Calculated properties

DFT-r2SCAN predicts that Fe3N (space group C2221) has an atomic volume of 10 Å^3/atom. In experiments on Fe3N (P6322), the volume is 10.58 Å³/atom (diffraction).
DFT-HSE06 gives YPd₂Al (space group P6₃/mmc, No. 194) (at 9 GPa) an atomic volume of 17 Å^3/atom.
DFT-r2SCAN gives Zn₄Cu₃ (space group I4/mmm, No. 139) an atomic volume of 13 Å^3/atom.
r2SCAN+rVV10 predicts that Hg₂Br₃F (space group C2/m, No. 12) has an atomic volume of 30 Å^3/atom.
SevenNet-0 (machine-learned potential) predicts that Na₅Ga₂ (space group R3̄m, No. 166) has an atomic volume of 27 Å^3/atom.
r2SCAN+U predicts that orthorhombic TmCoO₃ has an atomic volume of 10 Å^3/atom. In the lab, it shows a volume of 10.13 Å³/atom (diffraction).
SCAN predicts that MgPbSSe (space group P6̄m2, No. 187) (+0.8% biaxial strain in the (0001) plane) has an atomic volume of 24 Å^3/atom.
DFT-r2SCAN gives Nd4FeOS6 (space group P63mc) an atomic volume of 21 Å^3/atom.
PET-OMat-S+D3(BJ) (machine-learned potential) gives AlIn₃Se₈ (space group Cm, No. 8) an atomic volume of 25 Å^3/atom.
SCAN predicts that YLuLa₂O₆ (space group P3̄m1, No. 164) has an atomic volume of 17 Å^3/atom.
DFT-r2SCAN gives CePaS₄ (space group I4₁/amd, No. 141) an atomic volume of 24 Å^3/atom.
r2SCAN+SOC predicts that La₄Sn₃ (space group R3̄, No. 148) has an atomic volume of 34 Å^3/atom.
DFT-r2SCAN predicts that Sc₃Pd₂Al₇ (space group R3̄m, No. 166) has an atomic volume of 17 Å^3/atom.
SevenNet-l3i5 (machine-learned potential) predicts that LaBiO₂Se (space group P2₁/m, No. 11) has an atomic volume of 21 Å^3/atom.
SevenNet-0 (machine-learned potential) predicts that Cs₂VMnF₆ (space group Fm3̄m, No. 225) has an atomic volume of 17 Å^3/atom.
DFT-r2SCAN predicts that Gd4C2I5 (space group Immm) has an atomic volume of 31 Å^3/atom.